Simulation summary

| Formula | Symmetry | System | expt. | Theory | Remark | Result |
|---|---|---|---|---|---|---|
| kieserite-type ZnSeO4·H2O | - | - | - | r²SCAN | - | electron density-of-states effective mass 0.48 m0; effective conduction band density of states (300 K) 8.3e+18 cm^-3; energy separation between the two lowest conduction bands 1.48 eV; hole eff. mass 2.9 m0; hole density-of-states effective mass 4.9 m0; VB effective density of states at 300 K 2.8e+20 cm^-3 |
| monoclinic CuAu6Zn3 | P2_1/m, monoclinic | - | - | r²SCAN | - | average QTAIM atomic volume of Cu 11.4 Å³; average QTAIM atomic volume of Au 18.8 Å³; average QTAIM atomic volume of Zn 11.4 Å³ |
| hexagonal Zr6MnGe2 | P-62m, hexagonal | - | - | r²SCAN | - | magnetisation μ0M 0.15 T; DOS spin polarization at EF 50 % |
| PdSn2 | Fm-3m | - | - | r²SCAN | - | lowest zone-center optical phonon frequency (negative if imaginary) 127.0 cm^-1 |
| tetragonal Cs2TlCl5 | I4mm, tetragonal | +0.75% uniaxial deformation along [110] | unstrained Cs2TlCl5 (Pnma): volume = 32.49 Å³/atom (diffraction) | PET-OMat-S (machine-learned potential) | - | cell volume per atom 39.7 Å^3/atom |
| non-crystalline Al–Hf–O (25 at.% Al, 12.5 at.% Hf and 62.5 at.% O) | - | nitrogen interstitial (N_i), arithmetic mean over sites | - | HSE | this method missed its lab check; a learned potential made the glass | Et − EV, vertical transition +1 → 0 3.85 eV; E_CBM − ε_vert(+1→0) 1.92 eV; Et − EV, vertical transition 0 → +1 0.09 eV; E_CBM − ε_vert(0→+1) 5.65 eV; Et − EV, vertical transition 0 → -1 4.40 eV; E_CBM − ε_vert(0→-1) 1.33 eV |
| rhombohedral SrMg2Al9 | R-3m, rhombohedral | - | - | r²SCAN | - | formation energy -0.06 eV/atom |
| orthorhombic ordered Ga0.75Al0.25P0.25As0.75 | Pmm2, orthorhombic | +1.5% biaxial (001) strain at constant perpendicular cell length | - | r²SCAN | - | lowest zone-center optical phonon frequency (negative if imaginary) 78.74 cm^-1; one-third of the trace of the high-frequency dielectric tensor 10.40; n∞ (orientational average) 3.225 |
| TiTa3C4 | Pm-3m | - | - | r²SCAN | - | CIE 1976 lightness 69; a* coordinate in CIELAB color space 9; colour coordinate b* 13; chroma in the CIE L*a*b* colour space 15 |
| KErCl4 | C2/c | - | - | r2SCAN+rVV10 | - | electron effective mass along a direction 3° from [001] 1.4 m0; me* (3° from a*) 8.0 m0; electron effective mass along [010] 9.0 m0 |
| orthorhombic Ba2FeSbS5 | Pnma, orthorhombic | at T = 300 K | - | r2SCAN+rVV10 | - | ω at 50% κph accumulation 32 cm^-1; ω at 90% κph accumulation 64 cm^-1 |
| h-MgO | P6_3/mmc, hexagonal | - | - | r²SCAN | - | mh* (ab plane) 2.2 m0; c-axis hole effective mass 0.53 m0 |
| monoclinic ordered Mg0.25Zn0.75O | Cm, monoclinic | oxygen vacancy (V_O), Wyck. 2a, frac. coords. 0.31 0 0.3, most defect-favoring growth limit | - | r2SCAN with HSE06 band edges | further charges may be stable | formation energy E_f of the defect with charge +2 for a Fermi level at the top of the valence band -2.64 eV; formation energy E_f of the defect with charge +1 for a Fermi level at the top of the valence band -0.71 eV; formation energy E_f of the defect with charge 0 for a Fermi level at the top of the valence band 0.80 eV |
| orthorhombic YMnAlS4 | Imma, orthorhombic | at T = 600 K | - | r²SCAN | - | cubic anharmonic force as a percentage of the harmonic force at classical thermal displacements 28; four-phonon percentage of the total scattering rate of heat-carrying phonons 18; wave-like tunneling share of κL in percent 20 |
| orthorhombic Sr7GeN6 | Pbcn, orthorhombic | chromium-for-germanium substitution (Cr_Ge) | - | r2SCAN with HSE06 band edges | further charges may be stable | ZPL position for hole capture by a center of charge +1 1.37 eV; relaxation energy for hole capture in charge state +1 0.36 eV; ⟨ħω⟩ (h⁺ capture, initial q = +1) 75 meV; lower bound on the electron–phonon coupling strength (Huang–Rhys S) for hole capture at defect charge +1 4.7; classical activation barrier to radiationless hole capture at a centre of charge +1 0.72 eV; luminescence band maximum for radiative capture of a hole by the defect with charge +1 1.01 eV |
| amorphous La45Al39Hf16 oxide | - | - | - | r2SCAN+rVV10 | a learned potential made the glass; this method failed its lab check; its conductivities tend to be low | Allen-Feldman thermal conductivity at 100 K 0.392 W/m-K; Allen-Feldman thermal conductivity at 150 K 0.538 W/m-K; Allen-Feldman thermal conductivity at 200 K 0.644 W/m-K; Allen-Feldman thermal conductivity at 250 K 0.718 W/m-K; Allen-Feldman thermal conductivity at 400 K 0.835 W/m-K; Allen-Feldman thermal conductivity at 500 K 0.871 W/m-K |
| monoclinic CuAl2O4 | Cm, monoclinic | - | CuAl2O4 (Fd-3m): density = 4532 kg/m³ (293 K) | r2SCAN+U | - | E_above_hull 60 meV/atom; density 4.58 g/cm3 |
| KScTeSe | P1 | - | - | r²SCAN | - | avg. distance from Te to its 3 NNs 2.954 angstrom |
| Na2B14P2O4N15H3 | P-1 | - | - | HSE | - | computed direct band gap 5.78 eV |
| Ba4CoNi3Ga8 | Cm | - | - | r2SCAN+rVV10 | - | cell volume per atom 21.5 Å^3/atom |
| monoclinic K3BiHg2O6 | C2/m, monoclinic | - | - | r²SCAN | - | E_above_hull 0.0 meV/atom; cohesive energy 3.02 eV/atom; density 6.88 g/cm3; formation energy per atom including spin-orbit coupling -1.084 eV/atom |
| rhombohedral InP2S6 | R3, rhombohedral | - | - | r2SCAN+rVV10 | - | volume dependence of the magnetic moment, ∂ln m/∂ln V 0.49; B 20.8 GPa |
| TiV2C2 | R-3m | - | - | PET-MAD-S 1.6 (machine-learned potential) | - | bulk modulus B0 193 GPa |
| orthorhombic Rh3PtGa2 | Pmc2_1, orthorhombic | - | - | r²SCAN | - | unscreened Drude plasma energy 2.74 eV; lowest of the three principal unscreened plasma energies 2.40 eV; lowest bulk plasmon energy 20.39 eV; −ε1/ε2 at 633 nm 0.29; solar absorptance at zero transmittance 35 %; visible light transmission (VLT) through a 10 nm film 19 % |
| orthorhombic Ca2ZnBi2 | Ibam, orthorhombic | - | - | r2SCAN+rVV10 | - | ε′(633 nm) 19; Im(ε) at 633 nm 13 |
| hexagonal Rb3TcF8 | P6_3mc, hexagonal | - | - | r2SCAN shifted to the HSE06 gap | - | optical absorption edge at 1 μm⁻¹ (direct transitions only) 4.01 eV; computed offset of the absorption onset above the band gap 0.09 eV; optical absorption edge at 10 μm⁻¹ (direct transitions only) 6.41 eV; α_dir(589 nm) 0.00 per μm; theoretical maximum power conversion efficiency of a 0.5 μm thick solar cell from direct absorption 0.0 % |
| SrBiO3 | R3 | - | - | r²SCAN | - | electron–LO-phonon coupling constant αe 4.52; e⁻ polaron binding energy 248 meV; αh 10.3; mean energy of the longitudinal polar phonons 51 meV |
| tetragonal Li2AgF6 | P4_2/mnm, tetragonal | - | - | r²SCAN | - | E_above_hull 0.0 meV/atom; cohesive energy 3.23 eV/atom; density 3.89 g/cm3 |
| Au (111)/lithium niobate-type LiNbO3 (11−20) | - | - | - | r2SCAN+rVV10 | - | interfacial distance 2.31 angstrom |
| monoclinic ZrSnO4 | C2/m, monoclinic | - | - | HSE | - | computed energy gap 5.16 eV |
| Rb3Fe2S4 | Pnma | at 300 K | - | r2SCAN+rVV10 | - | phonon frequency below which 50% of the heat is carried for a grain size of 100 nm 33 cm^-1; phonon frequency below which 90% of the heat is carried for a grain size of 100 nm 120 cm^-1 |
| F-43m HfPdSn(110) on I41/amd HfSiO4(101) | - | - | - | r2SCAN+rVV10 with HSE06 band edges | - | valence band offset (HfPdSn relative to HfSiO4) 4.73 eV; conduction band offset (HfPdSn relative to HfSiO4) -1.98 eV |